Calculated properties

SnSrN2 [R-3m, No. 166] was studied in r2SCAN meta-GGA, where its computed Eg^dir equals 1.50 eV. Within HSE06 hybrid DFT, BaTlBr3 [Pnma, No. 62] is found to have a computed Eg^dir of 3.91 eV. Within r2SCAN+rVV10, BeCuTl2Cl6 [P-1, No. 2] is found to have a computed Eg^dir of 1.00 eV. Within HSE06 hybrid DFT, PbCaN2 [R-3m, No. 166] is found to have a computed Eg^dir of 1.32 eV. Within HSE06 hybrid DFT, potassium hexafluorosilicate [P-3m1, No. 164] is found to have a computed Eg^dir of 10.04 eV. As measured, K2SiF6 (Fm-3m) has an optical gap of 9.6 eV (powder, 7.3 K, exciton peak in synchrotron VUV luminescence excitation spectrum). NaCuCO3 [Ibca] was studied in HSE06 hybrid DFT, where its computed Eg^dir equals 3.88 eV. Within HSE06 hybrid DFT, VCs2OF5 [I4mm, No. 107] is found to have a computed Eg^dir of 4.95 eV. Within r2SCAN meta-GGA, 1T-tin disulfide is found to have a computed Eg^dir of 2.20 eV. Measurements on it find a smallest direct gap of 2.88 eV (optical measurement). MgLaCaH7 [I4mm, No. 107] was studied in r2SCAN meta-GGA, where its computed Eg^dir equals 2.16 eV. BaAgSF [P4/nmm] was studied in HSE06 hybrid DFT, where its computed Eg^dir equals 2.52 eV. sodium pyrosilicate [C2, No. 5] was studied in HSE06 hybrid DFT, where its computed Eg^dir equals 5.47 eV. potassium tetrabromozincate [P2_1, No. 4] was studied in HSE06 hybrid DFT, where its computed Eg^dir equals 5.04 eV. WPo3O9 [P6_3, No. 173] was studied in r2SCAN+rVV10, where its computed Eg^dir equals 2.88 eV. Within HSE06 hybrid DFT, CdZnGe2O6 [R-3] is found to have a computed Eg^dir of 4.03 eV and a density ρ of 6.57 g/cm3. hexagonal ZnIn2S4 [P-3m1] was studied in HSE06 hybrid DFT, where its computed Eg^dir equals 1.03 eV. Experiment gives ZnIn2S4 (hexagonal, P63mc) a band gap of 2.5 eV (powder, 300 K, UV-Vis diffuse reflectance). ZnLiNaS2 [P3m1, No. 156] was studied in HSE06 hybrid DFT, where its computed Eg^dir equals 3.07 eV. When ZnLiNaS2 (alloy, P-3m1) is measured, the band gap is 3.41 eV (UV-Vis transmission). alpha-lead orthovanadate [C2, No. 5] was studied in HSE06 hybrid DFT, where its computed Eg^dir equals 4.08 eV. SnCs2GeCl6 [R3m, No. 160] was studied in HSE06 hybrid DFT, where its computed Eg^dir equals 2.10 eV. MgCu2O4 [R-3m, No. 166] was studied in r2SCAN meta-GGA, where its computed Eg^dir equals 1.30 eV. Within HSE06 hybrid DFT, ScCaCs2Br6 [R3m, No. 160] is found to have a computed Eg^dir of 1.62 eV. Zr2LiN3 [C2/m, No. 12] was studied in r2SCAN meta-GGA, where its computed Eg^dir equals 1.13 eV. ZnKSb [P-6m2, No. 187] was studied in HSE06 hybrid DFT, where its computed Eg^dir equals 1.32 eV. ScBe2F7 [C2/m, No. 12] was studied in r2SCAN meta-GGA, where its computed Eg^dir equals 7.45 eV. Mo2TaCuS6 [P6_3/mcm, No. 193] was studied in DFT (PBE), where its computed Eg^dir equals 0.77 eV.